Reported measurements

composition & method & unit-cell volume [Å³] \\
\hline
BaSi2 (SrSi2 type, P4332, Z = 4) & experiment & 302.8 \\
Cs4PbCl6 (trigonal phase I, R-3c, hexagonal axes, Z = 6, single crystal, 300 K, hexagonal setting, single-crystal X-ray diffraction) & experiment & 2487 \\
Rb2TaBr6 (Fm-3m, Z = 4, single crystal, 296 K, single-crystal X-ray diffraction) & experiment & 1198 \\
SnO2 (rutile, P42/mnm, Z = 2, diffraction) & experiment & 71.51 \\